formula, space group, case, functional, remark, result, expt.
hexagonal Sn3Ti5B, "P63/mcm, no. 193", Sn-119 Moessbauer spectrometry, r²SCAN, -, tin isomer shift referenced to SnO2 or CaSnO3 1.73 mm/s; quadrupole splitting (QS) at the Sn site 1.36 mm/s; tin electric field gradient (Vzz) -15.4 ×10²¹ V/m²; (Vxx − Vyy)/Vzz at the Sn site 0.60, -
trigonal MnTmCsBr6, "P312, no. 149", -, HSE, 4f levels left out, computed bandgap 4.94 eV, -
orthorhombic ZnPdRhCa2, "Imm2, no. 44", -, r²SCAN, -, imaginary part of the interband dielectric function at 0.5 eV 42; imaginary part of the interband dielectric function at 0.75 eV 29; imaginary part of the interband dielectric function at 1 eV 17; imaginary part of the interband dielectric function at 1.25 eV 15; imaginary part of the interband dielectric function at 1.5 eV 14; imaginary part of the interband dielectric function at 2 eV 12, -
orthorhombic Zr2HfN4, "Pnma, no. 62", "wavelength: 430, thickness: 500, diameter: 20, bias: 1.2, gap: HSE06, bands: semilocal", "a photodiode's simulation (drift-diffusion, with HSE06's gap and AMSET on r2SCAN's bands)", -, photodiode 3 dB bandwidth 9.77 GHz; quantum efficiency under 430 nm illumination 98 %; product of 3 dB bandwidth and QE 9.57 GHz; saturation current density J_sat 7922.6 A/cm², -
α-NbO2, -, -, HSE, -, average volume per atom 11.6 Å³/atom, volume 11.68 Å³/atom (diffraction)
tetragonal CuPtW, "P4/nmm, no. 129", -, HSE, -, minimum optical phonon frequency ω_min at the Γ point (imaginary modes negative) 52.70 cm^-1, -
BaLu2As2, I4/mmm, -, OFR2, -, E_f -1.04 eV atom⁻¹, -
monoclinic BeRbI3, "C2/m, no. 12", -, r2SCAN+rVV10, -, formation energy relative to the convex hull 6 meV atom⁻¹; cohesive energy Ec 2.91 eV atom⁻¹; density 4.21 g cm⁻³; SOC-corrected formation energy -1.079 eV atom⁻¹, -
"P6/mmm NbAu2(11-20) on F-43m CuI(100), fit 2", -, -, r2SCAN+rVV10 with HSE06 band edges, this method failed a lab check: a barrier's change between two metals on one substrate, barrier height ΦBn 1.87 eV; barrier height ΦBp 0.684 eV, -
zircon-type ScPO4, I41/amd, O vacancy, r2SCAN with HSE06 band edges, -, (+2/0) level relative to the valence band maximum 2.85 eV; (+2/0) level's depth below the conduction band minimum 3.85 eV, -
rhombohedral NbKO3, "R-3, no. 148", -, GGA-PBEsol, -, "minimum optical phonon frequency ω_min at the Γ point (imaginary modes negative) 114.3 cm^-1; orientationally averaged electronic relative permittivity εr,∞ 3.853; isotropically averaged refractive index n(λ → ∞) 1.963; double refraction (ne − no) -0.353", "NbKO3 (Amm2): electronic permittivity 4.69, refractive index 2.2 (single crystal, at 633 nm); NbKO3 (orthorhombic, Amm2): size of the birefringence 0.1789 (single crystal, at 532 nm)"
orthorhombic NiCoTa4, "F222, no. 22", -, r²SCAN, -, average volume per atom 15.4 Å³/atom, -